Simulation summary

r2SCAN meta-GGA run on BaAg2MgV2O8 (P-3, no. 147) finished: computed change in the smallest direct energy gap per unit volumetric strain = 0.93 eV, bulk modulus = 90.8 GPa
r2SCAN meta-GGA run on Ba2MgB2S6 (C2/m, no. 12) finished: computed change in the smallest direct energy gap per unit volumetric strain = 1.86 eV, bulk modulus = 41.3 GPa
r²SCAN+rVV10 run on ordered Bi2Te1.5S1.5 (R3m, no. 160) finished: computed change in the smallest direct energy gap per unit volumetric strain = 2.82 eV, bulk modulus = 29.7 GPa
r²SCAN+rVV10 run on AgBiSe2 (Fdd2) finished: computed change in the smallest direct energy gap per unit volumetric strain = 5.33 eV, bulk modulus = 45.4 GPa
r2SCAN meta-GGA run on monoclinic KLuW finished: computed change in the smallest direct energy gap per unit volumetric strain = 0.68 eV, bulk modulus = 103 GPa
r2SCAN meta-GGA run on Ba3NdRu2O9 (P6_3/mmc, no. 194) (remark: 4f levels left out; 4f moments left out) finished: computed change in the smallest direct energy gap per unit volumetric strain = 2.50 eV, logarithmic volume derivative of the magnetic moment = 0.15, bulk modulus = 123 GPa
r2SCAN meta-GGA run on Na2PbO2 (Pbcn) finished: computed change in the smallest direct energy gap per unit volumetric strain = -0.06 eV, bulk modulus = 31.2 GPa
r²SCAN+U run on spinel manganese dioxide finished: computed change in the smallest direct energy gap per unit volumetric strain = -4.35 eV, logarithmic volume derivative of the magnetic moment = 0.57, bulk modulus = 112 GPa [observed: MnO2 (phase not stated): bulk modulus 340 GPa (polycrystal, adiabatic, Birch-Murnaghan fit, initial density 4.31 g/cm3, shock-wave Hugoniot)]
r2SCAN meta-GGA run on SrAg2SnS4 (I222, no. 23) finished: computed change in the smallest direct energy gap per unit volumetric strain = 1.54 eV, bulk modulus = 39.1 GPa
r2SCAN meta-GGA run on yttrium dititanate (C2/m, no. 12) finished: computed change in the smallest direct energy gap per unit volumetric strain = -3.26 eV, bulk modulus = 125 GPa [observed: Y2Ti2O7 (Fd-3m): bulk modulus 170.7 GPa (single crystal, resonant ultrasound spectroscopy)]
r2SCAN meta-GGA run on TlPt2Se3 (P-3m1) finished: computed change in the smallest direct energy gap per unit volumetric strain = 3.53 eV, bulk modulus = 22.4 GPa
r²SCAN+rVV10 run on Sr2CaSnSe4 (P2/m, no. 10) finished: computed change in the smallest direct energy gap per unit volumetric strain = 0.53 eV, bulk modulus = 50.3 GPa
r²SCAN+U run on SrMgV(PO4)2 (P-1, no. 2) finished: computed change in the smallest direct energy gap per unit volumetric strain = -1.46 eV, logarithmic volume derivative of the magnetic moment = 0.08, bulk modulus = 74.1 GPa